Simulation summary

* ZnNi3Sr2Ge4 [P-4m2]: r²SCAN λ_dip (reflectance) 430 nm, reflectance at the dip 34 %
* RbFe2F6 [Pnma]: r2SCAN+U largest local moment 4.06 μB, saturation magnetization 0.00 T, magnetic energy difference ΔE = E_other − EFM (lowest-energy other order) -34 meV per magnetic atom
* L12 Ga3Sc [Pm-3m]: r²SCAN volume 17 A^3/atom; vs experimental value: volume = 17.17 Å³/atom (diffraction)
* CuBe3AlO5 [R-3m]: r²SCAN magnetic moment per atom 0.0 μ_B/atom
* In3Cu2PtLa3 [P-62m]: r²SCAN principal component of the electric field gradient at the lanthanum site 8.85 ×10²¹ V/m², modulus of the lanthanum nuclear quadrupole coupling e²Qq/h 44.1 MHz, highest-frequency La NQR line 9.42 MHz, principal component of the electric field gradient at the copper site 6.97 ×10²¹ V/m², Cu-site field-gradient asymmetry parameter 0.00
* AuCa3N [Pm-3m]: r²SCAN lowest zone-centre optic mode frequency (negative when imaginary) 68.36 1/cm
* ZnAgLa2 [Fm-3m]: r²SCAN λ_dip (reflectance) 580 nm, reflectance at the dip 54 %
* cubic LaPd3(100) on top of tetragonal CoSn2(101): r2SCAN+rVV10 work of separation per unit area 2.87 J m-2, shortest interatomic distance across the interface 2.58 Å, Φ(LaPd3) − Φ(CoSn2) 0.31 eV
* 1T-ZrS2, Nb at the Zr position (Nb_Zr): HSE charge-state transition level (1+/0) referenced to the VBM 1.02 eV, charge-state transition level (1+/0) under the CBM 0.70 eV, charge-state transition level (0/1-) referenced to the VBM 1.47 eV, charge-state transition level (0/1-) under the CBM 0.25 eV
* ZnMoHf2 [P4/mmm]: r²SCAN Hf 5d contribution to N(EF) in states per eV per Hf atom 0.86, Mo 4d contribution to N(EF) in states per eV per Mo atom 0.94, Zn 3d contribution to N(EF) in states per eV per Zn atom 0.028
* MnMgGe2O6 [C2/c], at T = 600 K: r2SCAN+U upper cut-off frequency enclosing 50% of the integrated spectral thermal conductivity κ(ω) 71 1/cm, upper cut-off frequency enclosing 90% of the integrated spectral thermal conductivity κ(ω) 220 1/cm
* a-Sb0.47Se0.53: r2SCAN+rVV10 (remark: a learned potential made the glass) mass density 5.342 g cm⁻³, elastic modulus 22.165 GPa, average CN 2.586, average distance between bonded atoms 2.682 Å, formation energy per atom -0.148 eV/atom
* Mg2GeO4 [Imma], +2% uniaxial deformation along [001], cell otherwise fixed: DFT-LDA theoretical lowest direct bandgap 3.068 eV; vs experimental value: Mg2GeO4 (spinel, Fd-3m): optical gap = 5.1 eV (film, spectroscopic ellipsometry)
* Ga4ZnRh3Ca2 [P-4m2]: r²SCAN Re εr at 633 nm wavelength -9.8, imaginary part of the dielectric function at 633 nm 11
* MgCa2Si2O7 [P-421m]: r2SCAN+rVV10 elastic tensor component C33 169 GPa, elastic tensor component C44 31.6 GPa, elastic tensor component C66 63.6 GPa; vs experimental value: C33 = 151 GPa (295 K, piezoelectric resonance), C44 = 30 GPa (295 K, piezoelectric resonance), C66 = 54 GPa (295 K, piezoelectric resonance)
* MgLa6Ge2Se14 [P3]: r2SCAN+rVV10 and r2SCAN effective LO phonon energy ħω_LO 24 meV
* CuAgBa4O6 [Cmcm]: r²SCAN single-axis rms displacement u_rms (Ag, 298 K) 0.088 Å, single-axis rms displacement u_rms (Ba, 298 K) 0.087 Å, single-axis rms displacement u_rms (Cu, 298 K) 0.076 Å, single-axis rms displacement u_rms (O, 298 K) 0.100 Å
* ScCl5 [P2/m]: HSE theoretical band gap 3.8 eV
* Sr2AlIn [Cm]: GGA-PBEsol DOS within ~0.4 eV of EF 0.728 states/eV per atom
* SrRu4As12 [Im-3]: r²SCAN unscreened plasma energy of the conduction electrons 1.61 eV, lowest bulk plasmon energy 18.80 eV, solar absorptivity of the opaque material 57 %, luminous transmittance T_lum for a 10 nm thin film 26 %, average interband contribution to Im(ε) in the 800–2500 nm range 15
* Ti6CO2 [Pnnm]: r²SCAN average interband contribution to Im(ε) in the 800–2500 nm range 32
* FeBa3N3 [P63/m]: r²SCAN C11 56.0 GPa, C12 11.4 GPa, C13 35.9 GPa, C33 100 GPa, C44 20.6 GPa
* ZnGaScO4 [R3m], keeping the InGaZnO4 lattice: DFT-LDA theoretical band gap 2.4 eV
* orthorhombic CaGe2O5, Al at the Ge position (Al_Ge), 4e site, x = 0, y = 0, z = 0.25, in the growth limit that most favours the defect: r2SCAN with HSE06 band edges (remark: further charges may be stable) defect formation energy at the valence band maximum (q = 0) 1.98 eV, defect formation energy at the valence band maximum (q = -1) 3.33 eV
* AuPt2 [I4/mmm]: r²SCAN lowest zone-centre optic mode frequency (negative when imaginary) 79.67 1/cm
* AmLiSe2 [R-3m]: r²SCAN ε2 at 0.5 eV excluding the intraband (Drude) term 9.9, ε2 at 0.75 eV excluding the intraband (Drude) term 6.4, ε2 at 1 eV excluding the intraband (Drude) term 1.8, ε2 at 1.25 eV excluding the intraband (Drude) term 0.72, ε2 at 1.5 eV excluding the intraband (Drude) term 0.31, ε2 at 2 eV excluding the intraband (Drude) term 3.4
* ScSe [P63/mmc]: G0W0 from r2SCAN inelastic lifetime τ of 2 eV electrons in the G0W0 approximation 1.8 fs, λ_IMFP of electrons at an energy of 2 eV (G0W0) 0.4 nm, λ_IMFP of electrons at an energy of 5 eV (G0W0) 0.5 nm
* AgRh2La2 [Immm]: r²SCAN ε2 at 3 eV excluding the intraband (Drude) term 19, ε2 at 5 eV excluding the intraband (Drude) term 7.3
* RhBiS [P213]: r²SCAN C11 232 GPa, C12 63.3 GPa, C44 57.7 GPa
* ordered SnSe0.25Te0.75 [P2/c], neutral vacant Te site (Va_Te) (site 3 of 3), vs. pure elements, 32 atoms/cell: DFT-LDA (remark: doubtful: it includes the strain energy of another functional's geometry) defect formation energy 2.1 eV
* Pt3MoP5 [Pca21]: r2SCAN+rVV10 volume 15 A^3/atom
* PtIr3Zr4 [Pm]: r²SCAN C11 246 GPa, C12 171 GPa, C13 166 GPa, C22 284 GPa, C23 155 GPa, C33 162 GPa